DFT results

formula; space group; case; functional; min. Eg^dir (G0W0, HSE06 start) [eV]; minimum direct gap minus fundamental gap (G0W0 on HSE06) [eV]; expt.
Rb4SeS3; Cmmm; start: HSE06; G0W0@HSE06; 4.13; 0.09; -
wurtzstannite copper cadmium germanium sulfide; -; start: HSE06; G0W0@HSE06; 1.59; 0.00; band gap = 2.04 eV (powder, external quantum efficiency edge)
GaAlSb2; R3m; -; G0W0@HSE06; 1.30; 0.00; -
CuBS2; I-42d; start: HSE06; G0W0@HSE06; 2.90; 0.00; band gap = 3.61 eV (powder, UV-Vis diffuse reflectance)